Simulation summary

Compound & Space group & Case & Functional & Atomic volume [Å3/atom] & experiment \\
\hline
Hf$_{3}$Si & P4$_{2}$/n, tetragonal & - & r2SCAN+rVV10 & 19.6 & - \\
TiRb$_{2}$I$_{4}$Br$_{2}$ & C2/m, monoclinic & - & r2SCAN+rVV10 & 36.5 & - \\
NiVBaSb$_{2}$ & I-4m2, tetragonal & - & DFT-PBEsol & 24.0 & - \\
CuAu$_{2}$ & Pnma, orthorhombic & - & DFT-PBEsol & 15.2 & - \\
In$_{2}$Ag$_{10}$Sr & Fmmm, orthorhombic & - & DFT (r2SCAN) & 20.2 & - \\
InP3O9 & Cc & - & DFT (r2SCAN) & 13.3 & volume 13.12 Å³/atom (diffraction) \\
NbAlBa$_{2}$O$_{6}$ & Pmc2$_{1}$, orthorhombic & - & DFT (r2SCAN) & 15.7 & - \\
Li2Ca2Ta3O10 & I4/mmm & - & DFT (r2SCAN) & 12.0 & volume 11.85 Å³/atom (diffraction) \\
ZnHgTe$_{2}$ & P-4m2, tetragonal & +1.5% biaxial strain in the (001) plane & PET-OMat-S (machine-learned potential) & 33.4 & - \\
GaIn$_{2}$TlTe$_{4}$ & I222, orthorhombic & - & DFT (r2SCAN) & 32.6 & - \\
K$_{3}$ClBr$_{2}$ & P-3m1, trigonal & at 0.5 GPa & optB88-vdW & 33.1 & - \\
Hf$_{5}$BN$_{4}$ & I4/m, tetragonal & - & DFT (r2SCAN) & 12.0 & - \\
HfInAuF$_{6}$ & P-1, triclinic & - & DFT (r2SCAN) & 14.2 & - \\
TlY$_{2}$RbS$_{4}$ & P-6m2, hexagonal & - & PBEsol+SOC & 25.6 & - \\
Cd$_{5}$MgBa$_{3}$As$_{6}$ & I-4m2, tetragonal & - & HSE06+D3 & 24.7 & - \\
Zr$_{3}$GeO$_{8}$ & I-42m, tetragonal & -1.6% uniaxial strain along [001] & DFT (r2SCAN) & 10.9 & unstrained Zr3GeO8 (I-42m): volume 10.91 Å³/atom (diffraction) \\
HfS & I4$_{1}$md, tetragonal & -2% biaxial strain in the (001) plane & DFT (r2SCAN) & 16.7 & - \\
Sn$_{2}$AsS & R-3m, rhombohedral & - & DFT-PBEsol & 23.3 & - \\
Mn$_{9}$W$_{2}$Hf & R-3m, rhombohedral & - & DFT (r2SCAN) & 13.7 & - \\
Zn$_{3}$Cd$_{2}$Se$_{3}$Te$_{2}$ & R3m, rhombohedral & - & DFT (r2SCAN) & 27.5 & - \\
AgCs$_{5}$I$_{4}$ & I4/mmm, tetragonal & - & r2SCAN+rVV10 & 55.8 & - \\
Na$_{6}$O$_{5}$AsCl & F-43m, cubic & - & DFT (r2SCAN) & 16.5 & - \\
FeBaH$_{2}$P$_{3}$O$_{11}$ & P1, triclinic & - & r2SCAN+U & 11.8 & - \\
In$_{3}$Ag$_{4}$MgSr$_{2}$ & P-4m2, tetragonal & - & DFT (r2SCAN) & 25.3 & - \\
Bi$_{2}$HfCs$_{2}$ & Ibam, orthorhombic & - & r2SCAN+rVV10 & 47.7 & - \\
ScLi$_{3}$As$_{2}$ & P-3m1, trigonal & - & PET-OMat-S (machine-learned potential) & 16.1 & - \\
MgSbO$_{2}$F & P2$_{1}$/m, monoclinic & - & DFT (LDA) & 12.7 & - \\
GaAlTe$_{2}$ & Cm, monoclinic & - & HSE06+D3 & 31.3 & - \\
Mg$_{4}$Cd$_{2}$Se$_{3}$S$_{3}$ & P1, triclinic & - & PET-OMAD-S (machine-learned potential) & 24.9 & - \\
ZrTi3N2 & Imma & at 4 GPa & PET-OMat-S (machine-learned potential) & 13.1 & - \\
tetragonal MnLiO$_{2}$ & - & - & r2SCAN+U & 9.2 & volume 9.22 Å³/atom (diffraction) \\
MnRhVO6 & P-31c & - & r2SCAN+U & 9.5 & - \\